Computed values

Cl2 O3 Rb1 Se1 Y1 (space group P-1) by DFT (r2SCAN) → atomic volume 24.2 Å^3/atom
Rh1 Se6 Ti3 (space group R-3) by DFT (r2SCAN) → formation energy from the elements -1.17 eV per atom
natrotantite (Na2Ta4O11) by DFT (LDA) → atomic volume 11.7 Å^3/atom; vs measured: volume = 11.92 Å³/atom (293 K, diffraction)
Ga1 Ni1 Ru1 V1 (space group I-4m2) by DFT (r2SCAN) → 11 component of the elastic stiffness tensor in Voigt notation 280 GPa, 12 component of the elastic stiffness tensor in Voigt notation 206 GPa, 13 component of the elastic stiffness tensor in Voigt notation 190 GPa, 33 component of the elastic stiffness tensor in Voigt notation 323 GPa, 44 component of the elastic stiffness tensor in Voigt notation 93.9 GPa, 66 component of the elastic stiffness tensor in Voigt notation 161 GPa